DFT results

As measured, KAl(SO4)2 (P321) has a volume of 12.72 Å³/atom (diffraction). KAl(SO4)2 (P-3m1) (compare: structure) was studied in RPBE, where its RPBE equilibrium volume equals 15.45 Å³ per atom and its formation energy computed using the RPBE functional equals -1.673 eV atom⁻¹.

As measured, PdTe (P63/mmc) has a volume of 21.17 Å³/atom (diffraction). hexagonal PdTe was studied in DFT (PBEsol), where its volume equals 21.0 Å³ per atom.

Within r2SCAN meta-GGA, Ba2MnTcO6 (P63mc) is found to have a ΔH_f of -2.50 eV atom⁻¹.

HfSnC2 (P-4m2) was studied in AM05, where its m_h* (harmonic average over directions) equals 0.559 m_e.